r2SCAN+rVV10 predicts that C11H13ClN2O [No. 2] has an elastic constant C45 of 1.6 GPa, an elastic constant C46 of 0.6 GPa and an elastic constant C56 of -0.1 GPa.

r2SCAN+U predicts that YMoO3 [No. 62] has a shear modulus of 71.3 GPa, an E of 190 GPa, a transverse contraction ratio of 0.33, a theoretical density of 6.25 g/cc, a bulk modulus of 181 GPa and an A^U of 0.39.

HSE06 predicts that Tl2TiTa2WO11 [No. 15] has a calculated Eg of 2.21 eV.

r2SCAN+rVV10 gives Ag3BiSe3 [No. 148] a pressure derivative of the band gap of 21.2 meV/GPa, a calculated volume deformation potential of the band gap aV of -0.79 eV and a bulk modulus of 37.2 GPa.

r2SCAN+rVV10 predicts that the CaPtO3(110)/CsS(101) interface has a work of interfacial separation of 0.96 J/m², a shortest nearest-neighbour distance across the interface of 2.40 Å and an interface dipole (ID) of 3.57 eV.

HSE06 gives RbBaZnF6 [No. 74] a size of the largest magnetic moment inside any zinc atomic sphere of 0.31 μ_B and a size of the largest magnetic moment inside any fluorine atomic sphere of 0.17 μ_B.

In the lab, YbCl2 (Pbca) shows a = 6.7, b = 13.18, c = 6.96 Å (diffraction, on the paper's own axes). r2SCANh gives ytterbium(II) chloride [No. 61] an a-axis length of 6.672 Å, a cell length b of 13.069 Å and a c lattice constant of 6.919 Å.

r2SCAN+rVV10 with HSE06 band edges predicts that nitrogen substituting for germanium in Y4GeTe4 [No. 12] (in the growth regime where the defect forms most readily) has a midgap formation energy of 1.57 eV.